Simulation summary

Ag₂TiTe₃ (silver titanium telluride) (No. 12) by r²SCAN -> r2SCAN phonon thermal conductivity in the a direction at 300 K from Boltzmann transport theory 0.79 W/m·K, b-axis lattice thermal conductivity at 300 K from the Boltzmann transport equation with r2SCAN 0.94 W/m·K, c-axis phonon thermal conductivity κph at T = 300 K (Boltzmann transport equation, r²SCAN meta-GGA) 0.71 W/m·K, MFP below which phonons contribute 50% of κ_lat at 300 K (r²SCAN, BTE) 38.3 nm, isotopically pure average lattice thermal conductivity at 300 K (r2SCAN, BTE) 0.82 W/m·K, proportion of heat-carrying phonon scattering due to four-phonon interactions in an r2SCAN BTE calculation at 300 K 17.4 %
half-Heusler CoZrSb by r²SCAN -> r2SCAN phonon thermal conductivity in the a direction at 300 K from Boltzmann transport theory 25.85 W/m·K, b-axis lattice thermal conductivity at 300 K from the Boltzmann transport equation with r2SCAN 25.85 W/m·K, c-axis phonon thermal conductivity κph at T = 300 K (Boltzmann transport equation, r²SCAN meta-GGA) 25.85 W/m·K, MFP below which phonons contribute 50% of κ_lat at 300 K (r²SCAN, BTE) 42.5 nm, isotopically pure average lattice thermal conductivity at 300 K (r2SCAN, BTE) 27.32 W/m·K, proportion of heat-carrying phonon scattering due to four-phonon interactions in an r2SCAN BTE calculation at 300 K 5.0 %; vs expt.: thermal conductivity 12.6 W/(m K) (half-Heusler, polycrystal, 323 K, lattice part), thermal conductivity 19 W/(m K) (polycrystal, 295 K)